Simulation summary

ordered CsCuClI0.5Br0.5 (space group Amm2)
functional: r2SCAN+D4
enthalpy of formation: -1.3 eV/atom

HgCl2 (space group P63/mmc)
functional: HSE06+D3
enthalpy of formation: -0.6 eV/atom
observed: HgCl2 (Pnma): formation enthalpy = -230 kJ/mol (298 K)

Ti8C4N (space group R-3m)
functional: r2SCAN
enthalpy of formation: -1.0 eV/atom

Sb2TeS2 (space group R3m)
functional: r2SCAN+rVV10
enthalpy of formation: -0.2 eV/atom

Sb2TeSe2 (space group R-3m)
functional: HSE06+D3
enthalpy of formation: -0.2 eV/atom

Pb3MgSe4 (space group R-3m)
functional: LDA
remark: doubtful: it includes the strain energy of another functional's geometry
enthalpy of formation: -0.8 eV/atom

Zr18Mo8B3 (space group C2/m)
functional: r2SCAN
enthalpy of formation: -0.1 eV/atom

La5NdAl6O18 (space group P321)
functional: r2SCAN
enthalpy of formation: -3.6 eV/atom

RuW7S16 (space group Amm2)
functional: rev-vdW-DF2
enthalpy of formation: -0.8 eV/atom

YZn2Si (space group Amm2)
functional: LDA
remark: doubtful: it includes the strain energy of another functional's geometry
enthalpy of formation: -0.4 eV/atom

MnNiPt6 (space group P4/mmm)
functional: r2SCAN
enthalpy of formation: -0.3 eV/atom

Cd12Ge17B8O58 (space group P-4)
functional: SCAN
enthalpy of formation: -1.9 eV/atom

ScReC2 (space group P63/mmc)
functional: r2SCAN
enthalpy of formation: -0.4 eV/atom

ordered Mg0.25Cd0.25Zn0.5O (space group Pm)
functional: PBEsol
enthalpy of formation: -1.7 eV/atom

FrReF8 (space group P4/nmm)
functional: r2SCAN
enthalpy of formation: -2.5 eV/atom

pyrite-type RhTe2
functional: optB88-vdW
enthalpy of formation: -0.4 eV/atom

SrCa2Ag2Al7 (space group R-3m)
functional: r2SCAN
enthalpy of formation: -0.3 eV/atom

MgAl2H8 (space group P-3m1)
functional: r2SCAN+rVV10
enthalpy of formation: -0.1 eV/atom
observed: formation enthalpy = -70.6 kJ/mol, or -0.0665 eV per atom (at 298.15 K)

Sc3CuSi3 (space group C2/m)
functional: r2SCAN
enthalpy of formation: -0.8 eV/atom

SrCu2AlS4 (space group I-42m)
functional: r2SCAN
enthalpy of formation: -1.1 eV/atom

Ba4Cd (space group I4/m)
functional: PBEsol
enthalpy of formation: -0.1 eV/atom

ordered Na0.5Li0.5Ta0.75Nb0.25Te2 (space group Cm)
functional: PBEsol
enthalpy of formation: -0.6 eV/atom

skutterudite CoAs3
functional: r2SCAN
enthalpy of formation: -0.3 eV/atom

Zr2Ta2SeSTe6 (space group P3m1), 2 + 2 superlattice
functional: rev-vdW-DF2
enthalpy of formation: -0.8 eV/atom

ordered W0.75Mo0.25Se1.5S0.5 (space group P3m1)
functional: r2SCAN+rVV10
enthalpy of formation: -0.7 eV/atom

BaAg2SiSe3S (space group Cm)
functional: r2SCAN
enthalpy of formation: -1.0 eV/atom

Sr2Au5Ga2 (space group P4/mmm)
functional: r2SCAN
enthalpy of formation: -0.6 eV/atom

ordered ZrS1.5Se0.25Te0.25 (space group P3m1)
functional: MS-B86bl
remark: doubtful: it includes the strain energy of another functional's geometry
enthalpy of formation: -1.4 eV/atom

LaSnBi (space group P4/nmm)
functional: r2SCAN+rVV10
enthalpy of formation: -0.7 eV/atom

La6PuO12 (space group R-3)
functional: r2SCAN
enthalpy of formation: -3.6 eV/atom

TeSe4 (space group Cc)
functional: r2SCAN+D4
enthalpy of formation: 0.1 eV/atom

Ba2SrSnSe4 (space group P2/m)
functional: r2SCAN+rVV10
enthalpy of formation: -1.9 eV/atom